DFT results

antiperovskite CdCNi3 (#221) | LDA | computed VBM–CBM gap: 0.0 eV; vs measured: band gap = 0 eV (cubic anti-perovskite, a metal, no gap)
GaN (gallium nitride), +0.75% biaxial strain in the (0001) plane | GW (G₀W₀@PBE) | computed VBM–CBM gap: 2.8 eV; vs measured: unstrained GaN (P63mc): band gap = 3.39 eV (300 K)
Cd2SSe (#156), P3m1 order with 33% unlike pairs | PBE | computed VBM–CBM gap: 0.7 eV
SbSeI (#62) | HSE06 | computed VBM–CBM gap: 1.9 eV; vs measured: band gap = 1.7 eV (single crystal, indirect)
Zr3S4 (zirconium sulfide) (#139) | r2SCAN+rVV10 | computed VBM–CBM gap: 0.0 eV
AlSbO2F4 (#14) | HSE06 | computed VBM–CBM gap: 4.3 eV
LuAgHgF6 (lutetium silver mercury fluoride) (#174) | HSE06 | computed VBM–CBM gap: 3.2 eV
K2NaAu3Bi2 intermetallic (#160) | r2SCAN+rVV10 | computed VBM–CBM gap: 0.5 eV
BaPbW2O8 (I-4m2) | DD-r2SCANH with spin-orbit coupling | computed VBM–CBM gap: 6.5 eV
KCaI3 (Cmcm) | DD-RSH-CAM with spin-orbit coupling | computed VBM–CBM gap: 5.7 eV
B3N2P (I-4m2), -1% biaxial strain in the (100) plane | PBEsol | computed VBM–CBM gap: 1.1 eV
cuprite (Cu2O), at 10 GPa | r2SCAN | computed VBM–CBM gap: 0.9 eV; vs measured: Cu2O (cuprite, Pn-3m) at ambient pressure: band gap = 2.1 eV
K2NiSb2 (potassium nickel antimonide) (#65) | HSE06 | computed VBM–CBM gap: 0.0 eV
BaAl2ZrO6 (barium aluminum zirconium oxide) (#155) | PBE | computed VBM–CBM gap: 3.1 eV
Pd3As (I-4) | PBE | computed VBM–CBM gap: 0.0 eV
K4Ag2AsBi (#38), +1.5% biaxial strain in the (001) plane | TPSS | computed VBM–CBM gap: 1.1 eV
KMoO3 (Pm-3m) | HSE06 | computed VBM–CBM gap: 0.0 eV
Sr3Ga2N4 (strontium gallium nitride) (#15) | G0W0 with spin-orbit coupling | computed VBM–CBM gap: 3.0 eV
delafossite CuAlO2 (R-3m), +0.5% biaxial strain in the (0001) plane | PBE | computed VBM–CBM gap: 2.0 eV
ZnAl2O4 spinel | PW91 | computed VBM–CBM gap: 4.1 eV
Pb2MgF6 (I4/mmm) | PBE0 | computed VBM–CBM gap: 6.8 eV
MgIn2Se4 (magnesium indium selenide) (#2) | HSE06 | computed VBM–CBM gap: 1.9 eV
BaZn2As2 (P-3m1) | HSE06 | computed VBM–CBM gap: 1.0 eV; vs measured: BaZn2As2 (tetragonal ThCr2Si2-type (beta), I4/mmm): band gap = 0.23 eV (ceramic, four-probe dc conductivity)
Rb2CaMnF6 (Fm-3m) | HSE06 | computed VBM–CBM gap: 5.2 eV